Crystal; Space group; Functional; Remark; B/G; Longitudinal speed of sound [km/s]; Sound velocity vT (shear mode) [km/s]; Average sound speed v_avg [km/s]; Debye temperature TD [K]; Glass limit of κ_lat [W/mK]; measured
BaMg4Pd2; P42/mnm; DFT (r2SCAN); metallic, and in good metals electrons carry most of the heat; 2.16; 4.21; 2.26; 2.52; 264; 0.60; -
MnCa2Te3; Cmcm; r2SCAN+rVV10; -; 2.62; 3.17; 1.60; 1.79; 171; 0.36; -
Co2Y3Ge3; Cmcm; DFT (r2SCAN); metallic, and in good metals electrons carry most of the heat; 1.48; 5.34; 3.19; 3.53; 393; 0.91; -
Pt2PdTi2; P4/mbm; DFT (r2SCAN); metallic, and in good metals electrons carry most of the heat; 4.73; 4.48; 1.82; 2.06; 244; 0.71; -
Cu2Pt3Ti; Cmmm; DFT (r2SCAN); metallic, and in good metals electrons carry most of the heat; 2.50; 4.75; 2.42; 2.72; 336; 0.92; -
titanite-type NaTiO5P; -; DFT (r2SCAN); -; 1.67; 7.24; 4.18; 4.64; 616; 1.7; -
Mg2Pd4InSb; R-3m; DFT (r2SCAN); metallic, and in good metals electrons carry most of the heat; 3.57; 4.34; 1.96; 2.21; 257; 0.70; -
Al6PtRh5; Cmmm; DFT (r2SCAN); metallic, and in good metals electrons carry most of the heat; 2.26; 6.12; 3.23; 3.61; 453; 1.2; -
Ta3Ca2Na2O10; I4/mmm; DFT (r2SCAN); metallic, and in good metals electrons carry most of the heat; 2.27; 5.82; 3.07; 3.43; 434; 1.2; -
GaTlSe2; I4/mcm; r2SCAN+rVV10; -; 1.93; 2.92; 1.62; 1.80; 181; 0.39; -
Pt5Pd5La2; Pmmm; DFT (r2SCAN); metallic, and in good metals electrons carry most of the heat; 2.67; 4.35; 2.17; 2.44; 275; 0.69; -
Tutton salt Tl2Mn(SO4)2·6H2O; -; r2SCAN+U+rVV10; -; 3.39; 3.34; 1.54; 1.73; 234; 0.73; -
InTi4C2Te; P-6m2; DFT (r2SCAN); metallic, and in good metals electrons carry most of the heat; 1.39; 6.57; 3.98; 4.39; 529; 1.3; -
Y2O3; R-3c; DFT (r2SCAN); -; 2.22; 6.78; 3.60; 4.02; 490; 1.3; "Y2O3 (Ia-3): longitudinal speed of sound = 6.931 km/s (polycrystal, 99.7% dense, ultrasonic), Debye temperature = 451 K; Y2O3 (cubic, Ia-3): transverse speed of sound = 3.609 km/s (polycrystal, 298 K, resonance)"
In2Au2Pd3; R-3m; DFT (r2SCAN); metallic, and in good metals electrons carry most of the heat; 5.33; 3.33; 1.29; 1.46; 168; 0.49; -
Mn3MgTe4; P-4m2; r2SCAN+rVV10; -; 3.44; 3.53; 1.61; 1.82; 172; 0.38; -